DFT results

Formula; Symmetry; Case; lab value; Theory; Mean atomic volume [Å3/atom]
Au3Ag; Pmm2; -; -; WC; 17.3
rhombohedral Cs2Ge2O3; R-3m; -; -; DFT-LDA; 21.9
triclinic Na2BiCuF8; P-1; -; -; r2SCAN meta-GGA; 14.1
tetragonal HfGeO4; I4_1/a; -; volume 10.34 Å³/atom (diffraction); r²SCAN+rVV10; 10.3
BaSrGe2O6; Fm-3m; -; -; SCAN; 11.6
tetragonal MgInAlTe4; I-4; -; -; HSE06 hybrid DFT; 34.1
YAgTe2; P212121; -; -; r²SCAN+D3(BJ)-ATM+SOC; 29.5
orthorhombic TaTi3C2Si2; Pmm2; under 3 GPa; -; MACE-MPA-0 (machine-learned potential); 13.4
cubic YSc3O6; Ia-3; -; -; DFT (PBEsol); 12.4
orthorhombic SiGe; Pmma; -; -; r2SCAN meta-GGA; 21.3
rhombohedral NaBiSe2; R-3m; -; -; r²SCAN+rVV10; 26.4
Pt5AgSi; P4/mmm; -; -; DFT (PBEsol); 15.4
rhombohedral KIF6; R-3m; -; -; r2SCAN meta-GGA; 17.6
KBO2; R-3c; -; volume 14.37 Å³/atom (diffraction); r2SCAN meta-GGA; 14.2
rhombohedral MnNi4Ga3; R-3m; -; -; r²SCAN+rVV10; 11.9
orthorhombic Zr3Pd4Ge4; Immm; -; -; r2SCAN meta-GGA; 17.0
Tl3ScSi2Te6; P-31c; -; -; r²SCAN+rVV10; 33.8
Hf2Pd3Ag; P4mm; -; -; HSE06 hybrid DFT; 17.3
orthorhombic Zr2N; Pnnm; -; -; DFT (PBEsol); 15.7
orthorhombic Lu3TaO7; Pnma; -; -; r2SCAN meta-GGA; 12.7
Li4SnOsO6; C2; -; -; r2SCAN meta-GGA; 9.7
monoclinic SrPd2Al8; C2/m; -; -; r2SCAN meta-GGA; 18.1
trigonal WTaN2; P3m1; -; -; vdW-DF-cx; 12.3
hexagonal Mg3Be13N11; P6_3/mmc; -; -; DFT (PBEsol); 7.3
tetragonal SiGeO4; I-4; -; -; HSE06 hybrid DFT; 15.8
rhombohedral Ga5P4Bi; R3m; -; -; GFN1-xTB (tight binding); 25.1
tetragonal Al2S3; I4_1md; -; -; PET-OMat-S+D3(BJ) (machine-learned potential); 23.2
hexagonal LaMn6Ga2Sn4; P6/mmm; -; -; r2SCAN meta-GGA; 19.1
rhombohedral MgGa2N2; R-3m; -; -; r2SCAN meta-GGA; 11.6
Ca6TaO8; Fm-3m; -; -; r2SCAN meta-GGA; 14.2
B2 NiMn; Pm-3m; -2% uniaxial strain along [001]; unstrained NiMn (Pm-3m): volume 13.23 Å³/atom (diffraction); PET-OMat-S (machine-learned potential); 12.3
orthorhombic WRu2Cu; Pmmm; -; -; HSE06 hybrid DFT; 13.6